For gold (Au), the first ionization potential is 9.23 eV. The first ionization potential of the mercury (Hg) atom is 10.44 eV. Tables give the first ionization potential of thallium (Tl) as 6.11 eV. What is the first ionization potential of lead (Pb)? It is 7.42 eV. In the gas phase, bismuth (Bi) has a first ionization potential of 7.29 eV as a free atom. For polonium (Po), the first ionization potential is 8.42 eV. In the gas phase, astatine (At) has a first ionization potential of 9.32 eV as a free atom. For radon (Rn), the first ionization potential is 10.75 eV. The first ionization potential of the francium (Fr) atom is 4.07 eV. The first ionization potential of the radium (Ra) atom is 5.28 eV.